First ionization energy
- Cm: 578 kJ/mol
- Bk: 598 kJ/mol
- Cf: 606 kJ/mol
- Es: 614 kJ/mol